Simulation summary

| compound | symmetry | system | functional | result | experimental value |
|---|---|---|---|---|---|
| BeAl2O4 | R32 | - | r2SCAN meta-GGA | electronic contribution to the dielectric constant from r2SCAN 2.26 | - |
| Ba3NAs | Pm-3m | -0.5% uniaxial strain along [111] | r2SCAN meta-GGA | calculated minimum direct energy gap 0.212 eV | - |
| rock-salt titanium nitride | Fm-3m | - | DFT (PBEsol) | unit-cell edge length a 4.204 Å; density 5.532 g/cc; average nearest-neighbor distance 2.102 Å | a = 4.244 Å, density 5.4 g/cm³ (face-centred cubic, 298 K) |
| samarium oxychloride | R-3m | - | r2SCAN+rVV10 | density 5.47 g/cc; E_compound − E_competing phases 64 meV atom⁻¹ | - |
| MoSi2-type Ti2Pd | - | (001) plane strained biaxially by +0.75% | DFT (PBEsol) | frequency of the lowest Γ-point optical mode (negative values denote imaginary frequencies) 155.0 cm^-1; basal-plane ρ_e-ph at 300 K 13.88 μΩ cm; c-axis electron-phonon resistivity at 300 K 18.59 μΩ cm; EPC constant λ 0.282; conduction-electron mean free path at 300 K 7.881 nm | - |
| FeCrO3 | R-3 | double counting: following, kelvin: 600 | PBEsol+DMFT at 600 K | DMFT magnetic-ion character of the band-edge states (lesser of the two edge values, 0 if there is no gap or a broad band defines it) 18 % | - |
| Pu3Ru2In | P4/mmm | - | DFT (PBE) | density 13.40 g/cc; E_compound − E_competing phases 8 meV atom⁻¹; cohesive energy (E_coh) 4.48 eV/atom; N(E_F) 2.57 per eV per atom | - |
| TiRu | Pm-3m | using the HfRu cell parameters | SevenNet-0 (machine-learned potential) | bulk modulus B_0 107 GPa | - |
| CoMn2O4 | Imma | - | r2SCAN+rVV10 | density 5.28 g/cc; E_compound − E_competing phases 38 meV atom⁻¹; cohesive energy (E_coh) 5.18 eV/atom; N(E_F) 0.03 per eV per atom | - |
| Cs6FeMo2O10 | P-1 | - | r2SCAN+U | density 3.96 g/cc; E_compound − E_competing phases 38 meV atom⁻¹ | - |
| Ba2CaF6 | Immm | - | r2SCAN, of the electrons alone, at long wavelengths | RI 1.506; birefringence Δn 0.006 | - |
| Ga2NSb | R3m | - | DFT (PBE) | volume per atom 20 Å3/atom | - |
| RhO2H | Pnnm | - | r2SCAN meta-GGA | calculated min. direct gap 1.49 eV | - |
| Bi2O2(C4O4) | C2/m | - | r2SCAN+rVV10 | calculated band gap E_g 2.0 eV | - |
| zinc gallium telluride | I-42m | - | r2SCAN+rVV10 | volume per atom 30 Å3/atom | - |
| Li5NiSb2 | P-6m2 | - | r2SCAN meta-GGA | volume per atom 18 Å3/atom | - |
| Sc2Cr2Se3S3 | R3 | - | r2SCAN+rVV10 | conduction-band density of states effective mass 2.17 m_0; m*_e along the lightest axis 0.98 m_0; maximum directional electron effective mass 1.24 m_0; splitting between the lowest and next conduction bands at the conduction band minimum 0.56 eV; hole density-of-states effective mass 0.72 m_0; hole effective mass in the lightest direction 0.89 m_0 | - |
| CaZnNI | Pnma | - | r2SCAN meta-GGA | density 4.07 g/cc; E_compound − E_competing phases 63 meV atom⁻¹; cohesive energy (E_coh) 3.38 eV/atom | - |
| diyttrium carbide | R-3m | uniaxial strain ε = -1.5% along [0001] | DFT (PBE) | near-Fermi-level density of states (DOS, window half-width ≈ 0.2 eV) 0.934 states/eV per atom; ⟨v_F⟩ 2.119 10⁵ m/s; energy relative to the unstrained structure 1.634 meV atom⁻¹; tension-positive uniaxial stress -1.527 GPa | - |
| Pd3AuS4 | P42/m | - | r2SCAN meta-GGA | modulus of elasticity in shear 32 GPa; elastic modulus (E) 88 GPa | - |
| MnCoP | Pnma | - | r2SCAN meta-GGA | ΔH_f -0.6 eV/atom | - |
| Mg3PbSe4 | Pm-3m | - | r2SCAN meta-GGA | near-Fermi-level density of states (DOS, window half-width ≈ 0.4 eV) 0.025 states/eV per atom; ΔH_mix relative to PbSe (Fm-3m) and MgSe (Fm-3m) 130.3 meV atom⁻¹ | - |
| ferroselite (iron diselenide) | - | (100) plane strained biaxially by +1.2% | DFT (PBEsol) | frequency of the lowest Γ-point optical mode (negative values denote imaginary frequencies) 149.4 cm^-1; Tr(κ_L)/3 at 300 K 27.20 W m⁻¹ K⁻¹; average lattice thermal conductivity of the isotopically pure crystal at 300 K 32.26 W m⁻¹ K⁻¹ | unstrained FeSe2 (Pnnm): thermal conductivity 7.96 W/(m K) (polycrystal, 99.7% dense, 300 K, less the electrons' part, laser flash) |
| UPS | I4mm | - | r2SCAN meta-GGA | density 8.18 g/cc; E_compound − E_competing phases -98 meV atom⁻¹; cohesive energy (E_coh) 5.44 eV/atom; N(E_F) 0.46 per eV per atom | - |